DFT results

When TaMoN in P4/nmm is calculated with PBEsol with spin–orbit coupling, the resistivity at 300 K with current parallel to a is 8.3 micro-ohm cm and the resistivity parallel to c at 300 K is 52 micro-ohm cm.
We ran PBEsol on MnCo₈ in I4/mmm, No. 139 and found that its resistivity at 300 K with current parallel to a is 8.3 micro-ohm cm and its resistivity parallel to c at 300 K is 7.7 micro-ohm cm.
We ran r²SCAN on La₃V₂N₆ in I4/mmm, No. 139 and found that its resistivity at 300 K with current parallel to a is 50 micro-ohm cm and its resistivity parallel to c at 300 K is 1000 micro-ohm cm.
We ran r²SCAN on Y₃Cu₄Si₄ in Immm, No. 71 and found that its resistivity at 300 K with current parallel to a is 13 micro-ohm cm, its ρ_b(300 K) is 22 micro-ohm cm and its resistivity parallel to c at 300 K is 34 micro-ohm cm.
When CrPt8 in I4/mmm is calculated with PBEsol, the resistivity at 300 K with current parallel to a is 13 micro-ohm cm and the resistivity parallel to c at 300 K is 12 micro-ohm cm.
When YAuAl₃ in I4mm, No. 107 is calculated with r²SCAN, the resistivity at 300 K with current parallel to a is 15 micro-ohm cm and the resistivity parallel to c at 300 K is 27 micro-ohm cm.
When YPdGa in Pnma, No. 62 is calculated with r²SCAN, the resistivity at 300 K with current parallel to a is 37 micro-ohm cm, the ρ_b(300 K) is 38 micro-ohm cm and the resistivity parallel to c at 300 K is 67 micro-ohm cm.
In experiments on MoNi4 (I4/m), the resistivity is 48 μΩ cm (298 K). When β-MoNi₄ is calculated with r²SCAN, the resistivity at 300 K with current parallel to a is 38 micro-ohm cm and the resistivity parallel to c at 300 K is 26 micro-ohm cm.
When SrMg2Ag in Cmcm is calculated with r²SCAN, the resistivity at 300 K with current parallel to a is 13 micro-ohm cm, the ρ_b(300 K) is 25 micro-ohm cm and the resistivity parallel to c at 300 K is 14 micro-ohm cm.
When Ba₃Al₂Si₂ in Immm, No. 71 is calculated with r²SCAN, the resistivity at 300 K with current parallel to a is 42 micro-ohm cm, the ρ_b(300 K) is 110 micro-ohm cm and the resistivity parallel to c at 300 K is 950 micro-ohm cm.
When Zr₃Rh₂PdZn₃ in P6̄2m, No. 189 is calculated with r²SCAN, the resistivity at 300 K with current parallel to a is 93 micro-ohm cm and the resistivity parallel to c at 300 K is 44 micro-ohm cm.
We ran r²SCAN on CoGa₃ in P4₂/mnm, No. 136 and found that its resistivity at 300 K with current parallel to a is 71 micro-ohm cm and its resistivity parallel to c at 300 K is 70 micro-ohm cm.
We ran r²SCAN on YB in R3̄m, No. 166 and found that its resistivity at 300 K with current parallel to a is 38 micro-ohm cm and its resistivity parallel to c at 300 K is 58 micro-ohm cm.
When Ni₂HfSb in P6₃/mmc, No. 194 is calculated with r²SCAN, the resistivity at 300 K with current parallel to a is 37 micro-ohm cm and the resistivity parallel to c at 300 K is 120 micro-ohm cm.
We ran r²SCAN on Ca₃Ni₇Zn₂ in R3̄m, No. 166 and found that its resistivity at 300 K with current parallel to a is 31 micro-ohm cm and its resistivity parallel to c at 300 K is 44 micro-ohm cm.
When Nb₂Ni in I4/mcm, No. 140 is calculated with r²SCAN, the resistivity at 300 K with current parallel to a is 67 micro-ohm cm and the resistivity parallel to c at 300 K is 46 micro-ohm cm.
When Fe₆CoGe in P4/mmm, No. 123 is calculated with PBEsol, the resistivity at 300 K with current parallel to a is 12 micro-ohm cm and the resistivity parallel to c at 300 K is 10 micro-ohm cm.
We ran r²SCAN on LaNiSi₂ in Cmcm, No. 63 and found that its resistivity at 300 K with current parallel to a is 22 micro-ohm cm, its ρ_b(300 K) is 42 micro-ohm cm and its resistivity parallel to c at 300 K is 18 micro-ohm cm.
When BaZn2Sn2 in P4/nmm is calculated with PBEsol with spin–orbit coupling, the resistivity at 300 K with current parallel to a is 16 micro-ohm cm and the resistivity parallel to c at 300 K is 120 micro-ohm cm.